{"formula": "cubic AlP", "case": "at 4.5 GPa", "xc": "PBEsol", "modulus of rigidity (Hill average) [GPa]": 45.40, "E_VRH [GPa]": 119.0, "single-crystal elastic constant C11 [GPa]": 143.9, "single-crystal elastic constant C12 [GPa]": 84.98, "single-crystal elastic constant C44 [GPa]": 60.68}
{"formula": "rock-salt NaF", "sg": "Fm-3m", "case": "+0.5% biaxial strain in the (001) plane", "xc": "PET-MAD-S 1.6+D3(BJ) (machine-learned potential)", "cell volume per atom [Å^3/atom]": 12.0, "measured": "unstrained NaF (Fm-3m): volume = 12.44 Å³/atom (303 K, diffraction)"}